With r2SCAN meta-GGA, we obtain for CsPaF6 [R-3] an isochoric heat capacity (50 K) of 76.8 J/(mol K), an isochoric heat capacity (100 K) of 120.8 J/(mol K), an isochoric heat capacity (200 K) of 159.2 J/(mol K), an isochoric heat capacity (298 K) of 176.8 J/(mol K), an isochoric heat capacity (600 K) of 192.8 J/(mol K) and an isochoric heat capacity (1000 K) of 196.8 J/(mol K). With r2SCAN+rVV10, we obtain for C4H6CuO6 [P21/c] an isochoric heat capacity (50 K) of 37 J/(mol K), an isochoric heat capacity (100 K) of 83 J/(mol K), an isochoric heat capacity (200 K) of 141 J/(mol K), an isochoric heat capacity (298 K) of 184 J/(mol K), an isochoric heat capacity (600 K) of 280 J/(mol K) and an isochoric heat capacity (1000 K) of 343 J/(mol K). Calculations on Cu2HgSiSeS3 [Cm] with r2SCAN meta-GGA yield an isochoric heat capacity (50 K) of 62.4 J/(mol K), an isochoric heat capacity (100 K) of 112.8 J/(mol K), an isochoric heat capacity (200 K) of 162.4 J/(mol K), an isochoric heat capacity (298 K) of 180.0 J/(mol K), an isochoric heat capacity (600 K) of 194.4 J/(mol K) and an isochoric heat capacity (1000 K) of 197.6 J/(mol K). With r2SCAN+rVV10, we obtain for Ag2MgSiSe4 [I-42m] an isochoric heat capacity (50 K) of 76.8 J/(mol K), an isochoric heat capacity (100 K) of 128.8 J/(mol K), an isochoric heat capacity (200 K) of 172.0 J/(mol K), an isochoric heat capacity (298 K) of 185.6 J/(mol K), an isochoric heat capacity (600 K) of 196.0 J/(mol K) and an isochoric heat capacity (1000 K) of 198.4 J/(mol K). With r2SCAN meta-GGA, we obtain for AuSbO4 [Cc] an isochoric heat capacity (50 K) of 18.6 J/(mol K), an isochoric heat capacity (100 K) of 49.2 J/(mol K), an isochoric heat capacity (200 K) of 90.0 J/(mol K), an isochoric heat capacity (298 K) of 112.8 J/(mol K), an isochoric heat capacity (600 K) of 138.0 J/(mol K) and an isochoric heat capacity (1000 K) of 145.2 J/(mol K). With r2SCAN meta-GGA, we obtain for BaNdInO4 [P21/c] an isochoric heat capacity (50 K) of 37.1 J/(mol K), an isochoric heat capacity (100 K) of 80.5 J/(mol K), an isochoric heat capacity (200 K) of 128.1 J/(mol K), an isochoric heat capacity (298 K) of 149.1 J/(mol K), an isochoric heat capacity (600 K) of 167.3 J/(mol K) and an isochoric heat capacity (1000 K) of 171.5 J/(mol K). With r2SCAN meta-GGA, we obtain for RuAl2 [Fddd] an isochoric heat capacity (50 K) of 6.6 J/(mol K), an isochoric heat capacity (100 K) of 27.3 J/(mol K), an isochoric heat capacity (200 K) of 54.0 J/(mol K), an isochoric heat capacity (298 K) of 63.9 J/(mol K), an isochoric heat capacity (600 K) of 72.0 J/(mol K) and an isochoric heat capacity (1000 K) of 73.8 J/(mol K). In the lab, it shows a heat capacity of 62.01 J/(mol K) (orthorhombic TiSi2 type, ceramic, 300 K, laser flash). Calculations on Ca3ZnCoO6 [C2/c] with r2SCAN+U yield an isochoric heat capacity (50 K) of 23 J/(mol K), an isochoric heat capacity (100 K) of 86 J/(mol K), an isochoric heat capacity (200 K) of 176 J/(mol K), an isochoric heat capacity (298 K) of 219 J/(mol K), an isochoric heat capacity (600 K) of 258 J/(mol K) and an isochoric heat capacity (1000 K) of 268 J/(mol K). Calculations on K4IrO4 [C2/m] with r2SCAN meta-GGA yield an isochoric heat capacity (50 K) of 59.4 J/(mol K), an isochoric heat capacity (100 K) of 121.5 J/(mol K), an isochoric heat capacity (200 K) of 172.8 J/(mol K), an isochoric heat capacity (298 K) of 194.4 J/(mol K), an isochoric heat capacity (600 K) of 215.1 J/(mol K) and an isochoric heat capacity (1000 K) of 221.4 J/(mol K). Calculations on FeZr6Cl14 [Cmce] with r2SCAN+rVV10 yield an isochoric heat capacity (50 K) of 132 J/(mol K), an isochoric heat capacity (100 K) of 298 J/(mol K), an isochoric heat capacity (200 K) of 441 J/(mol K), an isochoric heat capacity (298 K) of 483 J/(mol K), an isochoric heat capacity (600 K) of 512 J/(mol K) and an isochoric heat capacity (1000 K) of 521 J/(mol K). Calculations on Ba2SnSe3F2 [Pnma] with r2SCAN+rVV10 yield an isochoric heat capacity (50 K) of 75.2 J/(mol K), an isochoric heat capacity (100 K) of 138.4 J/(mol K), an isochoric heat capacity (200 K) of 179.2 J/(mol K), an isochoric heat capacity (298 K) of 189.6 J/(mol K), an isochoric heat capacity (600 K) of 196.8 J/(mol K) and an isochoric heat capacity (1000 K) of 198.4 J/(mol K). With r2SCAN meta-GGA, we obtain for ZnP3O9 [Cc] an isochoric heat capacity (50 K) of 39 J/(mol K), an isochoric heat capacity (100 K) of 91 J/(mol K), an isochoric heat capacity (200 K) of 166 J/(mol K), an isochoric heat capacity (298 K) of 212 J/(mol K), an isochoric heat capacity (600 K) of 278 J/(mol K) and an isochoric heat capacity (1000 K) of 306 J/(mol K). Calculations on Mg2OS [Pmmn] with r2SCAN meta-GGA yield an isochoric heat capacity (50 K) of 8.0 J/(mol K), an isochoric heat capacity (100 K) of 32.8 J/(mol K), an isochoric heat capacity (200 K) of 66.4 J/(mol K), an isochoric heat capacity (298 K) of 81.6 J/(mol K), an isochoric heat capacity (600 K) of 94.4 J/(mol K) and an isochoric heat capacity (1000 K) of 97.6 J/(mol K). With r2SCAN meta-GGA, we obtain for RbK(BH4)2 [R-3m] an isochoric heat capacity (50 K) of 40 J/(mol K), an isochoric heat capacity (100 K) of 79 J/(mol K), an isochoric heat capacity (200 K) of 122 J/(mol K), an isochoric heat capacity (298 K) of 144 J/(mol K), an isochoric heat capacity (600 K) of 198 J/(mol K) and an isochoric heat capacity (1000 K) of 241 J/(mol K). With r2SCAN meta-GGA, we obtain for Ag3PO4 [R3c] an isochoric heat capacity (50 K) of 63.2 J/(mol K), an isochoric heat capacity (100 K) of 96.8 J/(mol K), an isochoric heat capacity (200 K) of 132.8 J/(mol K), an isochoric heat capacity (298 K) of 153.6 J/(mol K), an isochoric heat capacity (600 K) of 182.4 J/(mol K) and an isochoric heat capacity (1000 K) of 192.8 J/(mol K). Measurements on Ag3PO4 (P-43n) find a heat capacity of 37.5 cal/(mol K) (293 to 325 K). Calculations on Zn2PdF6 [P-31m] with r2SCAN meta-GGA yield an isochoric heat capacity (50 K) of 36.9 J/(mol K), an isochoric heat capacity (100 K) of 97.2 J/(mol K), an isochoric heat capacity (200 K) of 168.3 J/(mol K), an isochoric heat capacity (298 K) of 195.3 J/(mol K), an isochoric heat capacity (600 K) of 216.0 J/(mol K) and an isochoric heat capacity (1000 K) of 221.4 J/(mol K). Calculations on LiBa2GaS4 [P21/m] with r2SCAN+rVV10 yield an isochoric heat capacity (50 K) of 60.8 J/(mol K), an isochoric heat capacity (100 K) of 116.8 J/(mol K), an isochoric heat capacity (200 K) of 166.4 J/(mol K), an isochoric heat capacity (298 K) of 182.4 J/(mol K), an isochoric heat capacity (600 K) of 195.2 J/(mol K) and an isochoric heat capacity (1000 K) of 197.6 J/(mol K). Calculations on LaMnO4 [I41/amd] with r2SCAN+U yield an isochoric heat capacity (50 K) of 22.2 J/(mol K), an isochoric heat capacity (100 K) of 56.4 J/(mol K), an isochoric heat capacity (200 K) of 95.4 J/(mol K), an isochoric heat capacity (298 K) of 114.6 J/(mol K), an isochoric heat capacity (600 K) of 138.0 J/(mol K) and an isochoric heat capacity (1000 K) of 145.2 J/(mol K). Calculations on KY2CuS4 [Cmcm] with r2SCAN meta-GGA yield an isochoric heat capacity (50 K) of 51.2 J/(mol K), an isochoric heat capacity (100 K) of 117.6 J/(mol K), an isochoric heat capacity (200 K) of 170.4 J/(mol K), an isochoric heat capacity (298 K) of 184.8 J/(mol K), an isochoric heat capacity (600 K) of 196.0 J/(mol K) and an isochoric heat capacity (1000 K) of 198.4 J/(mol K). With r2SCAN meta-GGA, we obtain for InGaS3 [P61] an isochoric heat capacity (50 K) of 31.5 J/(mol K), an isochoric heat capacity (100 K) of 65.0 J/(mol K), an isochoric heat capacity (200 K) of 100.5 J/(mol K), an isochoric heat capacity (298 K) of 112.5 J/(mol K), an isochoric heat capacity (600 K) of 121.5 J/(mol K) and an isochoric heat capacity (1000 K) of 123.5 J/(mol K). With r2SCAN meta-GGA, we obtain for La(SO4)Cl [P21/c] an isochoric heat capacity (50 K) of 30.8 J/(mol K), an isochoric heat capacity (100 K) of 68.6 J/(mol K), an isochoric heat capacity (200 K) of 103.6 J/(mol K), an isochoric heat capacity (298 K) of 123.9 J/(mol K), an isochoric heat capacity (600 K) of 154.0 J/(mol K) and an isochoric heat capacity (1000 K) of 165.9 J/(mol K). With r2SCAN meta-GGA, we obtain for Li5TaO5 [C2/c] an isochoric heat capacity (50 K) of 19 J/(mol K), an isochoric heat capacity (100 K) of 63 J/(mol K), an isochoric heat capacity (200 K) of 151 J/(mol K), an isochoric heat capacity (298 K) of 201 J/(mol K), an isochoric heat capacity (600 K) of 252 J/(mol K) and an isochoric heat capacity (1000 K) of 265 J/(mol K). With r2SCAN meta-GGA, we obtain for YHf3N4 [P63/mmc] an isochoric heat capacity (50 K) of 30.4 J/(mol K), an isochoric heat capacity (100 K) of 73.6 J/(mol K), an isochoric heat capacity (200 K) of 129.6 J/(mol K), an isochoric heat capacity (298 K) of 159.2 J/(mol K), an isochoric heat capacity (600 K) of 188.0 J/(mol K) and an isochoric heat capacity (1000 K) of 195.2 J/(mol K). With r2SCAN meta-GGA, we obtain for YAgW2O8 [C2/m] an isochoric heat capacity (50 K) of 50 J/(mol K), an isochoric heat capacity (100 K) of 109 J/(mol K), an isochoric heat capacity (200 K) of 186 J/(mol K), an isochoric heat capacity (298 K) of 227 J/(mol K), an isochoric heat capacity (600 K) of 275 J/(mol K) and an isochoric heat capacity (1000 K) of 289 J/(mol K). Calculations on Cu2Mg(PO4)2 [P1] with r2SCAN meta-GGA yield an isochoric heat capacity (50 K) of 29 J/(mol K), an isochoric heat capacity (100 K) of 83 J/(mol K), an isochoric heat capacity (200 K) of 165 J/(mol K), an isochoric heat capacity (298 K) of 214 J/(mol K), an isochoric heat capacity (600 K) of 282 J/(mol K) and an isochoric heat capacity (1000 K) of 307 J/(mol K). Calculations on MgGa2I8 [C2/m] with r2SCAN+rVV10 yield an isochoric heat capacity (50 K) of 158 J/(mol K), an isochoric heat capacity (100 K) of 221 J/(mol K), an isochoric heat capacity (200 K) of 257 J/(mol K), an isochoric heat capacity (298 K) of 266 J/(mol K), an isochoric heat capacity (600 K) of 273 J/(mol K) and an isochoric heat capacity (1000 K) of 274 J/(mol K). Calculations on LaFe2P2 [I4/mmm] with r2SCAN meta-GGA yield an isochoric heat capacity (50 K) of 27.5 J/(mol K), an isochoric heat capacity (100 K) of 63.5 J/(mol K), an isochoric heat capacity (200 K) of 100.0 J/(mol K), an isochoric heat capacity (298 K) of 112.0 J/(mol K), an isochoric heat capacity (600 K) of 121.5 J/(mol K) and an isochoric heat capacity (1000 K) of 123.5 J/(mol K). Calculations on cubic Zn3N2 with r2SCAN meta-GGA yield an isochoric heat capacity (50 K) of 24.5 J/(mol K), an isochoric heat capacity (100 K) of 54.5 J/(mol K), an isochoric heat capacity (200 K) of 87.5 J/(mol K), an isochoric heat capacity (298 K) of 104.0 J/(mol K), an isochoric heat capacity (600 K) of 118.5 J/(mol K) and an isochoric heat capacity (1000 K) of 122.5 J/(mol K). Measurements on it find a heat capacity of 109.3 J/(mol K) (298 K). With r2SCAN+U, we obtain for NiFe2(PO4)3 [R-3c] an isochoric heat capacity (50 K) of 43 J/(mol K), an isochoric heat capacity (100 K) of 124 J/(mol K), an isochoric heat capacity (200 K) of 238 J/(mol K), an isochoric heat capacity (298 K) of 304 J/(mol K), an isochoric heat capacity (600 K) of 394 J/(mol K) and an isochoric heat capacity (1000 K) of 427 J/(mol K). With r2SCAN+rVV10, we obtain for Ba6SeS5 [C2/m] an isochoric heat capacity (50 K) of 126 J/(mol K), an isochoric heat capacity (100 K) of 224 J/(mol K), an isochoric heat capacity (200 K) of 277 J/(mol K), an isochoric heat capacity (298 K) of 289 J/(mol K), an isochoric heat capacity (600 K) of 296 J/(mol K) and an isochoric heat capacity (1000 K) of 299 J/(mol K). Calculations on ZnF3 [R-3c] with r2SCAN meta-GGA yield an isochoric heat capacity (50 K) of 16.4 J/(mol K), an isochoric heat capacity (100 K) of 45.2 J/(mol K), an isochoric heat capacity (200 K) of 75.6 J/(mol K), an isochoric heat capacity (298 K) of 86.8 J/(mol K), an isochoric heat capacity (600 K) of 96.4 J/(mol K) and an isochoric heat capacity (1000 K) of 98.4 J/(mol K). Calculations on Mn3TiO8 [P63mc] with r2SCAN+U yield an isochoric heat capacity (50 K) of 12 J/(mol K), an isochoric heat capacity (100 K) of 53 J/(mol K), an isochoric heat capacity (200 K) of 148 J/(mol K), an isochoric heat capacity (298 K) of 208 J/(mol K), an isochoric heat capacity (600 K) of 271 J/(mol K) and an isochoric heat capacity (1000 K) of 289 J/(mol K).